DFT results

Compound; Space group; Case; Theory; Remark; Result; observed
Hf3NbO8; Cmmm, orthorhombic; -; SevenNet-0 (machine-learned potential); -; lowest q = 0 optical phonon frequency ν_opt (minus sign if imaginary) -175.8 cm^-1; -
Ti3Fe2Co; P4/mmm, tetragonal; -; r²SCAN; -; "average volume of titanium atoms by Bader partitioning 9.8 Å3; average volume of iron atoms by Bader partitioning 16.4 Å3; average volume of cobalt atoms by Bader partitioning 16.6 Å3"; -
Zr3WN6; Ia-3, cubic; -; r²SCAN; -; heat of formation -1.39 eV per atom; -
Sm2Ni3Si5; Ibam, orthorhombic; -; r²SCAN; -; "σ_abs/V for a small spherical nanoparticle in water at λ = 400–700 nm 14 μm²/μm³; σ_abs/V for a small spherical nanoparticle in water at λ = 700–1350 nm 5.8 μm²/μm³"; -
R-3c iridium trifluoride (01-12) grown on Pnma strontium carbonate (101), coincidence cell 2; -; -; r2SCAN+rVV10; -; "work of separation (WoS) 1.49 J/m2; shortest distance across the interface 2.06 Å; interface dipole 3.22 eV"; -
Cs2SrCl4; Pbam; -; r2SCAN+rVV10; -; "nearest-neighbour Sr–Cl distance 2.84 Å; nearest-neighbour Cs–Cl distance 3.38 Å"; -
ordered Ba0.5Sr0.5BiO3; P2_1, monoclinic; -; r²SCAN; -; "bulk-to-shear modulus ratio 2.24; longitudinal sound velocity v_L 4.86 km/s; transverse acoustic velocity 2.57 km/s; v_m 2.88 km/s; Debye temperature 339 K; minimum phonon thermal conductivity 0.87 W/m-K"; -
RbLaSe4; P4/nbm, tetragonal; -; r2SCAN+rVV10; -; average electron effective mass 0.54 m₀; -
AlB2-type BaGa2; P6/mmm, hexagonal; -; HSE12s; -; lowest q = 0 optical phonon frequency ν_opt (minus sign if imaginary) 78.36 cm^-1; -
Mn6AlGe; P4/mmm, tetragonal; -; r²SCAN; -; "V_zz(Al) -0.59 ×10²¹ V/m²; aluminum electric field gradient (EFG) asymmetry parameter 0.10; Al quadrupolar coupling constant C_Q (absolute value) 2.07 MHz; frequency of the uppermost Al NQR line 0.621 MHz; V_zz(Ge) 2.61 ×10²¹ V/m²; germanium electric field gradient (EFG) asymmetry parameter 0.41"; -
BaHo2CoO5; Pnma, orthorhombic; -; HSE; 4f moments left out; max abs(m) in Co atomic spheres 2.51 μB; -
orthorhombic cesium sulphate; -; H interstitial defect, at the chemical potential limit most favorable to the defect; r2SCAN with HSE06 band edges; -; formation energy with the Fermi level at midgap 1.89 eV; -
c-boron nitride; -; S atom occupying a N lattice site; r2SCAN with HSE06 band edges; further charges may be stable; "(+1/0) charge transition level above the VBM 5.69 eV; (+1/0) charge transition level below the CBM 0.11 eV"; BN (cubic, F-43m): defect level below the conduction band 0.32 eV (single crystal, for S, donor, activation energy)
glassy Ta–Ba–Ti–Ge–O (13.8 at.% Ta, 10.7 at.% Ba, 5.9 at.% Ti, 4.2 at.% Ge and 65.4 at.% O); -; -; r²SCAN; a learned potential made the glass; ε_s 15.4; -
6H-BaFeO3; P6_3/mmc, hexagonal; -; GGA-PBEsol; -; "DOS within ~0.4 eV of E_F 0.258 states/eV per atom; spin polarization near E_F -55.93 %; maximum site-projected spin moment 3.419 μB"; -
LiScSb; P4/nmm, tetragonal; -; r2SCAN+rVV10; -; "shear elastic modulus 16 GPa; elastic modulus 42 GPa"; -
C2H6CoO6; P2_1/c, monoclinic; -; r2SCAN+U+rVV10 shifted to the HSE06 gap; -; "zero-frequency electronic refractive index 1.58; optical permittivity ε_opt 2.49; real part of the complex refractive index at 589 nm 1.59; Δn (long-wavelength limit) 0.071; birefringence (λ = 589 nm) 0.076; Abbe number V_d 51"; -
lanthanum sulphate; C2/c, monoclinic; -; r2SCAN shifted to the HSE06 gap; -; "zero-frequency electronic refractive index 1.61; optical permittivity ε_opt 2.60; real part of the complex refractive index at 589 nm 1.62; Δn (long-wavelength limit) 0.024; birefringence (λ = 589 nm) 0.025; Abbe number V_d 78"; -
TlYV2O8; I-4m2, tetragonal; -; r2SCAN shifted to the HSE06 gap; -; "threshold energy for direct absorption of 1 per micrometer 3.43 eV; computed energy difference ΔE (absorption onset minus band gap) 0.30 eV; threshold energy for direct absorption of 10 per micrometer 3.91 eV; optical absorption coefficient for vertical transitions at a wavelength of 589 nm 0.00 per μm; ideal solar cell efficiency η (thickness L = 0.5 μm, direct absorption) 1.5 %"; -
CdSnF6; R-3, rhombohedral; Li atom occupying a Cd lattice site; r2SCAN with HSE06 band edges; further charges may be stable; "(0/-1) charge transition level above the VBM 2.54 eV; (0/-1) charge transition level below the CBM 3.71 eV"; -
α-krypton(II) fluoride; -; -; r2SCAN+rVV10; -; "E_above_hull 0.0 meV per atom; cohesive energy of the solid 0.75 eV per atom; density 3.84 g/cm3"; KrF2 (tetragonal): density 3.24 g/cm³ (298 K)
Sr2Os4GeP3; Amm2, orthorhombic; -; MACE-MPA-0 (machine-learned potential); without LO-TO splitting; maximum zone-center phonon frequency (no LO-TO splitting) 331 cm^-1; -
C2/c Ta2O5(100) on F-43m ZnS(110); -; -; r2SCAN+rVV10 with HSE06 band edges; -; "valence band discontinuity ΔE_v (positive if higher in the film) -2.31 eV; conduction band discontinuity ΔE_c (positive if higher in the film) -1.02 eV"; -
CaAlSiH; P3m1, trigonal; T/K = 600; r²SCAN; -; "grain-interior phonon thermal conductivity parallel to a at 100 nm grain size 3.7 W/m-K; grain-interior phonon thermal conductivity parallel to b at 100 nm grain size 3.7 W/m-K; lattice contribution to the thermal conductivity along c within one grain of size 100 nm 2.5 W/m-K"; -
Sr4BiPt4O11; P-1, triclinic; -; r²SCAN; -; "E_above_hull 2 meV per atom; cohesive energy of the solid 4.94 eV per atom; density 8.74 g/cm3; E_form (SOC) -1.756 eV per atom"; -
K3Na2SnP3; Cmce; P vacancy, site 16g at 0.16 0.22 0.6; HSE; further charges may be stable; "(+2/+1) charge transition level above the VBM 0.02 eV; (+2/+1) charge transition level below the CBM 1.81 eV; (+1/0) charge transition level above the VBM 1.50 eV; (+1/0) charge transition level below the CBM 0.33 eV"; -
Tm2Mo2O7; I41/a; -; r2SCAN+U; -; average volume per atom 12.1 Å³ per atom; -
silver orthothiophosphate; Pmn2_1, orthorhombic; -0.5% biaxial strain parallel to (100); GGA-PBEsol; -; lowest q = 0 optical phonon frequency ν_opt (minus sign if imaginary) 29.17 cm^-1; -
ZrSi2N4; R3m; on the lattice of ZrGe2N4; HSE; -; computed energy gap 2.84 eV; -
VCr2C; Cmcm, orthorhombic; Ir at infinite dilution; r²SCAN; "it replaces V; with a chemical potential of -1.2 eV for the replaced atom"; enthalpy of solution from the pure element -0.17 eV; -
BiTeCl; P63mc; -; r2SCAN+rVV10 and r2SCAN; -; "square of the largest thickness-shear coupling factor k 0.7 %; maximum effective transverse piezoelectric coefficient e_31,f 0.15 C/m²; max. energy harvesting FoM 0.34 GPa"; -
Cs4Mn2PdF12; I4_1/amd, tetragonal; -; r2SCAN+U; -; average volume per atom 18.5 Å³ per atom; volume 18.65 Å³/atom (diffraction)